{"formula": "rhombohedral cadmium cobalt technetium oxide (CdCoTc2O6)", "sg": "R3, No. 146", "xc": "a learned potential, harmonic, at constant volume, on a structure that the potential relaxed and DFT didn't", "harmonic phonon heat capacity at 298 K calculated with a machine-learned potential [J/(mol K)]": 193}
{"formula": "LaIrGe3", "sg": "I4mm", "case": "element: La", "xc": "PBEsol, harmonic", "ratio of upper to lower edge frequency of the lowest phonon band gap (PBEsol, 1 if no gap)": 1.06, "E_ZPE from PBEsol phonons [meV atom⁻¹]": 27.5, "harmonic lattice entropy at 298 K from PBEsol phonons [J/(mol K)]": 183.0, "mean vibration frequency ⟨ω⟩ of lanthanum atoms with the PBEsol functional [cm⁻¹]": 99, "mean force constant of La (PBEsol) [N/m]": 88, "1D u_rms (La, 0 K, PBEsol) [Å]": 0.0365}
{"formula": "rhombohedral Ba2CuO2Cl", "sg": "R-3m, No. 166", "xc": "PET-OMAD-S (machine-learned potential)", "lowest zone-center optical phonon frequency (negative if imaginary) [cm⁻¹]": 41.56, "linear CTE α_avg (300 K) [ppm/°C]": 13.26, "Grüneisen constant γ at room temperature": 1.143, "Cp at room temperature [J/(mol K)]": 136.26, "entropy at 298.15 K [J/(mol K)]": 209.58}
{"formula": "tetragonal ordered Hf0.5Zr0.5C", "sg": "P4/mmm, No. 123", "xc": "DFT-PBEsol", "linear CTE α_avg (300 K) [ppm/°C]": 5.409, "Grüneisen constant γ at room temperature": 1.594, "Cp at room temperature [J/(mol K)]": 37.88, "entropy at 298.15 K [J/(mol K)]": 35.76}
{"formula": "orthorhombic Cu-Zn-Ga compound Cu2ZnGa", "sg": "Pnma, No. 62", "xc": "PBEsol, quasi-harmonic to first order, at constant pressure, with the electrons' part, if any", "constant-pressure heat capacity at room temperature calculated with PBEsol [J/(mol K)]": 100.4}
{"formula": "chalcopyrite ZnSnP2", "experimental value": "standard entropy 138.6 J/(mol K)", "xc": "DFT-PBEsol", "lowest zone-center optical phonon frequency (negative if imaginary) [cm⁻¹]": 78.82, "linear CTE α_avg (300 K) [ppm/°C]": 5.166, "Grüneisen constant γ at room temperature": 0.678, "Cp at room temperature [J/(mol K)]": 89.76, "entropy at 298.15 K [J/(mol K)]": 119.64}
{"formula": "tetragonal ordered Rb0.5K0.5Br", "sg": "P4/mmm, No. 123", "xc": "DFT-PBEsol", "linear CTE α_avg (300 K) [ppm/°C]": 40.51, "Grüneisen constant γ at room temperature": 1.648, "Cp at room temperature [J/(mol K)]": 52.22, "entropy at 298.15 K [J/(mol K)]": 103.14}
{"formula": "tetragonal Sr2AgO2I2", "sg": "I4/mmm, No. 139", "case": "element: O", "xc": "a learned potential, harmonic, on a structure that the potential relaxed and DFT didn't", "upper-to-lower edge frequency ratio of the lowest phonon band gap (machine-learning potential, 1 if no gap)": 1, "vibrational zero-point energy calculated with a machine learning force field [meV atom⁻¹]": 31.4, "vibrational entropy at 298 K by a learned potential [J/(mol K)]": 259.0, "centroid of the O partial VDOS from a machine-learned force field (MLFF) [cm⁻¹]": 315, "√⟨u²⟩ per Cartesian direction for O at T = 298 K (machine-learned force field) [Å]": 0.113}
{"formula": "wurtzite MgS", "sg": "P6_3mc, No. 186", "experimental value": "MgS (Fm-3m): heat capacity 45.6 J/(mol K) (298 K)", "xc": "r2SCAN, quasi-harmonic to first order, at constant pressure, with the electrons' part, if any", "r2SCAN isobaric heat capacity at room temperature [J/(mol K)]": 43.8}
{"formula": "Ba2YInO5", "sg": "Ima2", "xc": "PBEsol, harmonic", "ratio of upper to lower edge frequency of the lowest phonon band gap (PBEsol, 1 if no gap)": 1.17, "E_ZPE from PBEsol phonons [meV atom⁻¹]": 45.7, "harmonic lattice entropy at 298 K from PBEsol phonons [J/(mol K)]": 259.2}
{"formula": "hexagonal Be", "sg": "P6_3/mmc, No. 194", "case": "at p = 1.5 GPa", "experimental value": "Be (A3, P63/mmc) at ambient pressure: linear thermal expansion coefficient 11 10⁻⁶/K (single crystal, along c); Be (P63/mmc) at ambient pressure: linear thermal expansion coefficient 11.6 10⁻⁶/K (wire), Grüneisen parameter 1.18 (from cV/beta extrapolated to 0 K), heat capacity 16.45 J/(mol K) (standard conditions); Be (α, hcp, P63/mmc) at ambient pressure: linear thermal expansion coefficient 12 10⁻⁶/K (in the basal plane, 293 K)", "xc": "PET-OMAD-S (machine-learned potential)", "lowest zone-center optical phonon frequency (negative if imaginary) [cm⁻¹]": 472.5, "linear CTE α_avg (300 K) [ppm/°C]": 11.42, "α⊥c(300 K) [ppm/°C]": 12.45, "αc at room temperature [ppm/°C]": 9.360, "Grüneisen constant γ at room temperature": 1.307, "Cp at room temperature [J/(mol K)]": 15.66}
{"formula": "tetragonal calcium tungsten oxide (CaWO4)", "sg": "I4_1/a, No. 88", "experimental value": "linear thermal expansion coefficient 14.1 10⁻⁶/K (scheelite, polycrystal, 298 to 1123 K, dilatometry), Grüneisen parameter 1.177 (tetragonal, 293 K, Hill average of single-crystal elastic constants), heat capacity 114.1 J/(mol K) (single crystal, 298.15 K, adiabatic calorimetry), standard entropy 126.4 J/(mol K) (298.15 K, evaluated compilation)", "xc": "PET-OMAD-S (machine-learned potential)", "linear CTE α_avg (300 K) [ppm/°C]": 10.31, "Grüneisen constant γ at room temperature": 1.020, "Cp at room temperature [J/(mol K)]": 115.02, "entropy at 298.15 K [J/(mol K)]": 131.64}
{"formula": "tetragonal Mg2Ir5SiB2", "sg": "P4/mbm, No. 127", "xc": "PBEsol, quasi-harmonic to first order, at constant pressure, with the electrons' part, if any", "constant-pressure heat capacity at room temperature calculated with PBEsol [J/(mol K)]": 218}
{"formula": "tetragonal ordered Zr0.5Hf0.5O2", "sg": "I4_1/a, No. 88", "xc": "DFT-PBEsol", "entropy at 298.15 K [J/(mol K)]": 57.66}
{"formula": "tetragonal LiWSbO6", "sg": "P-42_1m, No. 113", "xc": "a learned potential, harmonic, at constant volume, on a structure that the potential relaxed and DFT didn't", "harmonic phonon heat capacity at 298 K calculated with a machine-learned potential [J/(mol K)]": 160.2}
{"formula": "SiC7", "sg": "P-43m", "xc": "PET-OMAD-S (machine-learned potential)", "linear CTE α_avg (300 K) [ppm/°C]": 1.996, "Grüneisen constant γ at room temperature": 0.865, "Cp at room temperature [J/(mol K)]": 76.368, "entropy at 298.15 K [J/(mol K)]": 36.336}